BeO(10-10) grown on BaCO3(100), coincidence cell 2 / r2SCAN+rVV10 with HSE06 band edges / valence band offset Ev(film) − Ev(substrate) -0.994 eV / conduction band offset Ec(film) − Ec(substrate) 2.34 eV
β-Ga2O3 [C2/m], Al on Ga's site next to a vacancy of Ga / HSE (remark: Al_Ga–v_Ga can rearrange into a lower defect; v_Ga can rearrange into a lower defect) / E_bind (isolated defects minus complex) for (Al_Ga–V_Ga)^{0} formed from Al_Ga^{0} + V_Ga^{0} -0.09 eV / E_bind (isolated defects minus complex) for (Al_Ga–V_Ga)^{1-} formed from Al_Ga^{0} + V_Ga^{1-} 0.03 eV / E_bind (isolated defects minus complex) for (Al_Ga–V_Ga)^{3-} formed from Al_Ga^{0} + V_Ga^{3-} 0.07 eV
NaZnSO4F [C2/c], neutral missing S atom (VS), 32-atom cell / HSE / theoretical largest energy gap near the Fermi level 2.972 eV / theoretical highest occupied to lowest unoccupied eigenvalue gap 2.972 eV / M_tot per cell 6 μ_B / highest spin moment of any atom 1.506 μ_B
zinc blende BeTe, (100) facet, half a plane of Be termination above Te / r²SCAN / Δz of surface Be (positive away from the slab center) -1.27 Å
W2AlC (tungsten aluminum carbide) [P63/mmc], -1.5% biaxial strain in the (10-10) plane / r²SCAN / wavenumber of the lowest-lying optical phonon at the Brillouin zone centre (negative if imaginary) 59.39 1/cm
thorianite (ThO2) / HSE / volume per atom 14.5 Å³/atom; vs lab value: volume 14.57 Å³/atom (diffraction)
TiC (titanium carbide) [P-6m2], on the lattice of MoC / DFT-LDA / theoretical energy gap 0.00 eV
intermetallic Zr2CuGa3 [Cm] / r²SCAN / CIELAB lightness 75 / CIELAB a* 1 / b* -1 / chroma (C*ab) 2